DFT results

In0.1875Al0.25Ga0.5625As/In0.125Al0.1875Ga0.6875As on AlP0.6875Sb0.3125(001) was studied in HSE06 with spin–orbit coupling, where its ΔEc (In0.125Al0.1875Ga0.6875As relative to In0.1875Al0.25Ga0.5625As) equals -0.0279 eV, its ΔEv (In0.1875Al0.25Ga0.5625As relative to In0.125Al0.1875Ga0.6875As) equals -0.0210 eV, its computed band gap of In0.1875Al0.25Ga0.5625As equals 1.41 eV and its computed band gap of In0.125Al0.1875Ga0.6875As equals 1.36 eV. trigonal Pt2HfS6 (platinum hafnium sulfide) (P3m1) was studied in r2SCAN+rVV10, where its shear modulus of elasticity equals 28 GPa and its Young's modulus (Y) equals 71 GPa. The (010) surface of CeAu4Si2 (Cmmm) (ending in 2 Au over Si) was studied in r²SCAN, where its work function Φ equals 4.27 eV. orthorhombic Sr2ZnTeS5 (Cmc2_1) was studied in r²SCAN, where its mean Bader charge on strontium atoms equals 1.56 e, its mean Bader charge on zinc atoms equals 0.92 e, its mean Bader charge on tellurium atoms equals 1.26 e and its mean Bader charge on sulfur atoms equals -1.06 e. tetragonal intermetallic Mg4Pt5Ga (P4/mmm) was studied in r²SCAN, where its ΔHf equals -0.85 eV atom⁻¹. Within r2SCAN with spin–orbit coupling, tetragonal SrZnPF (P4/nmm) (remark: The undoped crystal's own electrons and holes change the coefficient by 10 μV/K or more up to 10¹⁸ per cm³ at 900 K, and the second set's often at heavier doping and lower temperature too. Those values hang on the gap, and on giving electrons and holes the same relaxation time. r2SCAN usually makes a gap too narrow. HSE06 gives these bands a gap of 1.69 eV) is found to have an undoped electrical conductivity over relaxation time along the a axis at 600 K of 0.00018 ×10¹⁸ per Ω m s, an undoped electrical conductivity over relaxation time along the a axis at 900 K of 0.014 ×10¹⁸ per Ω m s, an undoped conductivity σ along lattice vector c divided by scattering time τ at 600 K of 8.1e-06 ×10¹⁸ per Ω m s and an undoped conductivity σ along lattice vector c divided by scattering time τ at 900 K of 0.00047 ×10¹⁸ per Ω m s. SrTe2F10 (C2/c) was studied in r2SCAN+rVV10, where its Pugh ratio (K/G) equals 2.43, its speed of sound (longitudinal) equals 3.46 km s⁻¹, its transverse elastic wave velocity vt equals 1.78 km s⁻¹, its average sound speed v_avg equals 2.00 km s⁻¹, its θD equals 248 K and its κ_min equals 0.68 W/(m K). Within HSE06, monoclinic Li4PtGeO6 (C2) is found to have a computed band-gap energy of 4.33 eV. Within r²SCAN, BaAgCrSe3 (P21/m) (at 300 K) is found to have a phononic part of the thermal conductivity for heat flow along the crystallographic a axis of 0.90 W/(m K), a lattice thermal conductivity κl in the b direction of 1.4 W/(m K) and a lattice thermal conductivity κl in the c direction of 0.87 W/(m K). Within r²SCAN, monoclinic intermetallic Mg2ZnGa3 (Cm) is found to have a ΔHf of -0.12 eV atom⁻¹. Within r2SCAN with HSE06 band edges, the point defect Zn_i in tetragonal MgZn3Se4 (magnesium zinc selenide) (I-42m) (in the growth environment that most promotes this defect) (remark: further charges may be stable) is found to have an energy of formation for net charge +2 with the electron chemical potential at the VBM of -1.19 eV, an energy of formation for net charge +1 with the electron chemical potential at the VBM of 0.95 eV and an energy of formation for net charge 0 with the electron chemical potential at the VBM of 3.21 eV. Within r2SCAN+rVV10, orthorhombic LiH2Cl (Amm2) is found to have an electron effective mass m* (in-plane) of 0.95 m0, an electron DOS effective mass of 1.7 m0, a conduction band effective density of states Nc at 300 K of 5.4e+19 cm⁻³, a gap to the next-higher conduction band of 1.65 eV, a mh* of 6.5 m0 and a mh* (∥ layers) of 8.5 m0. CdZnSe2 (I-42d) was studied in r2SCAN+rVV10, where its electron DOS effective mass equals 0.11 m0, its conduction band effective density of states Nc at 300 K equals 9.3e+17 cm⁻³, its gap to the next-higher conduction band equals 1.82 eV, its mh* equals 0.71 m0, its mdh* equals 1.4 m0 and its hole effective density of states (Nv) at 300 K equals 4e+19 cm⁻³. monolayer CdI2 stacked on monolayer PtTe2 was studied in HSE06 with r2SCAN's spin-orbit shift, where its computed band gap of PtTe2 equals 0.646 eV and its computed band gap of CdI2 equals 3.12 eV. tetragonal CuInI4 (copper indium iodide) (I-4) was studied in r2SCAN+rVV10, where its number of electrons in occupied 3d states per Cu atom equals 9.8, its occupied Cu 3d band centre relative to the VBM equals -0.99 eV, its number of electrons in occupied 5s states per In atom equals 1.1, its occupied In 5s band centre relative to the VBM equals -6.53 eV, its number of electrons in occupied 5p states per In atom equals 1.6 and its number of electrons in occupied 5p states per I atom equals 5.3. cubic intermetallic UCo4In (F-43m) was studied in r²SCAN (remark: doubtful), where its magnetization M equals 0.52 μB per atom. Within PBEsol, hexagonal intermetallic CrPt3 (P6_3/mmc) (two-up, two-down spin sequence) is found to have a highest spin moment of any atom of 2.489 Bohr magnetons, a total energy with respect to the solution started from parallel spins of 11.99 meV per Cr atom and an electronic density of states near the Fermi level (within about 0.4 eV) of 1.338 states/eV per atom. Measurements on CrPt3 (Pm-3m) find an ordered moment of 2.88 μB (for Cr, polarized neutron diffraction). Within r2SCAN+rVV10, rhombohedral InTeS2 (R-3m) is found to have a wavelength at the reflectance minimum of 480 nm and a R_min at the reflectivity dip of 23 %. SrPdO3 (R-3c) was studied in r²SCAN, where its ΔHf equals -1.57 eV atom⁻¹. tetragonal AuGaS2 (gold gallium sulfide) (I-42d) was studied in PET-MAD-S 1.6 (machine-learned potential) (remark: without LO-TO splitting), where its highest optical phonon frequency at Γ equals 353 cm⁻¹. Within r²SCAN, hexagonal intermetallic SrPd3Be2 (P6/mmm) is found to have an unscreened Drude plasma energy of 5.35 eV, a lowest unscreened intraband plasma energy over electric-field directions of 3.82 eV, a lowest volume plasmon energy Ep of 12.27 eV, a localised surface plasmon Q factor (−ε1/ε2) for 633 nm light of 0.35, a solar absorptance of an opaque sample of 36 % and a light transmittance τv of a 10 nm layer of 25 %. Within r2SCAN+rVV10, monoclinic K4AuICl2 (P2/m) is found to have a K–Cl nearest-neighbor distance of 3.13 Å, a K–Au nearest-neighbor distance of 3.34 Å and a K–I nearest-neighbor distance of 3.40 Å. Within r²SCAN, monoclinic Ti4Mo2Au3C3 (titanium molybdenum gold carbide) (C2/c) is found to have a number of electrons in occupied 3d states per Ti atom of 2.8, an occupied Ti 3d band center relative to the Fermi level of -2.62 eV, a number of electrons in occupied 4d states per Mo atom of 5.1, an occupied Mo 4d band center relative to the Fermi level of -3.26 eV, a number of electrons in occupied 5d states per Au atom of 9.6 and an occupied Au 5d band center relative to the Fermi level of -4.80 eV. orthorhombic intermetallic AgAl (Cmcm) (at the lattice parameters of AgSn) was studied in OFR2, where its electronic density of states near the Fermi level (within about 0.2 eV) equals 0.387 states/eV per atom and its mean Fermi speed equals 9.310 10⁵ m/s.